1. Sr2NiWO6 (C2/m): r2SCAN+U mean atomic volume 12.3 Å³/atom [experiment: Sr2NiWO6 (I4/m): volume = 12.22 Å³/atom (diffraction)]
2. Pa2OF8 (C2/m): r²SCAN mean atomic volume 15.4 Å³/atom
3. LaInS2 (R-3m): WC mean atomic volume 27.8 Å³/atom
4. Ba2ScBiO6 (R-3), -1% biaxial strain in the (0001) plane: r²SCAN (remark: doubtful) mean atomic volume 14.6 Å³/atom